{"compound": "SrZnGeSe4", "space_group": "Ama2, no. 40", "method": "HSE06", "calculated band gap [eV]": 2.46}
{"compound": "Ni12GaSn3", "space_group": "P4/mmm", "method": "r²SCAN", "calculated band gap [eV]": 0.00}
{"compound": "InS (indium monosulfide)", "space_group": "Pnnm, no. 58", "lab value": "band gap = 1.9 eV (single crystal, 300 K, optical measurements)", "method": "r²SCAN+rVV10", "calculated band gap [eV]": 1.41}
{"compound": "PtN2 (platinum pernitride)", "space_group": "Pa-3, no. 205", "method": "HSE06", "calculated band gap [eV]": 2.46}